Simulation summary

Calculations on S₅Sc₅Te [#12] with r²SCAN yield a calculated band-gap energy of 0.00 eV.

Calculations on ordered Mo₁.₅W₁.₅Si [#155] (-1% isotropic strain within the (0001) plane) with HSE yield a calculated band-gap energy of 0.00 eV.

Calculations on KHg(CN)2I [Cmcm] with r2SCAN+rVV10 yield a calculated band-gap energy of 2.92 eV.

With HSE, we obtain for ordered Ge₀.₂₅Si₀.₇₅ [#166] a calculated band-gap energy of 0.94 eV.

In experiments on AlNO8SiY4 (P21/c), the band gap is 4.56 eV (powder, 295 K, diffuse reflectance). With HSE, we obtain for AlNO₈SiY₄ [#14] a calculated band-gap energy of 5.24 eV.

Calculations on the (010) face of Ca₂Fe₂Ge₂N [#12] (9.8 Å slab) with HSE yield a calculated band-gap energy of 0.00 eV.

When BaS2 (C2/c) is measured, the band gap is 2.72 eV (nanostructure, diffuse reflectance). With PBEsol+SOC, we obtain for BaS₂ (barium disulfide) [#140] a calculated band-gap energy of 1.25 eV.

Calculations on C₄Ga₄Si [#186] (+1.5% isotropic strain within the (0001) plane) with PBE0 yield a calculated band-gap energy of 2.39 eV.

With HSE, we obtain for Cu2RhTeO6 [P-1] a calculated band-gap energy of 1.47 eV.

As measured, TiO2 (phase not stated) has a band gap of 3.1 eV (298 K). Calculations on TiO₂ (titanium dioxide) [#227] with GW (G₀W₀@r2SCAN) yield a calculated band-gap energy of 5.76 eV.

Calculations on F₆InTa [#225] with HSE yield a calculated band-gap energy of 4.69 eV.

With HSE, we obtain for KFeZrS3 [Cmcm] a calculated band-gap energy of 0.00 eV.

Calculations on V2SbO6 [P42nm] with HSE yield a calculated band-gap energy of 1.60 eV.

With HSE06+D3(BJ), we obtain for ReS₃SeW [#156] a calculated band-gap energy of 0.00 eV.

With HSE, we obtain for F₆FeRe [#12] a calculated band-gap energy of 3.07 eV.

Calculations on AcNa₂S₄Y [#10] with M06-SX yield a calculated band-gap energy of 3.68 eV.